Ba3Au2P4 (C2/m)
functional: r2SCAN+rVV10
mean Bader basin volume (Ba): 25.8 Å³
mean Bader basin volume (Au): 25.7 Å³
mean Bader basin volume (P): 23.2 Å³

hexagonal Ta2VC (#194)
functional: PET-OMat-S (machine-learned potential)
remark: without LO-TO splitting
highest zone-center phonon frequency: 646 cm-1

Sc4FeBi (C2/c)
functional: GGA-PBEsol
remark: without LO-TO splitting
highest zone-center phonon frequency: 277 cm-1

rhombohedral scandium trialuminide (ScAl3) (#166)
functional: r2SCAN meta-GGA
permittivity at 633 nm (ε1): 0.02
permittivity at 633 nm (ε2): 31

rhombohedral KNbO3 (R3m)
functional: HSE06 hybrid DFT
computed least direct gap: 4.49 eV

MgTa2O6 (P42/mnm)
functional: DFT-LDA
volume: 11.1 Å³/atom
expt.: volume = 11.38 Å³/atom (diffraction)

monoclinic HgInBF4 (#12)
functional: r2SCAN+rVV10
computed band gap: 0.92 eV

tetragonal potassium uranate (K2UO4) (#139), interstitial H atom (H(i))
functional: r2SCAN with HSE06 band edges
transition level above valence band (+1/0): 2.45 eV
transition level below conduction band (+1/0): 1.47 eV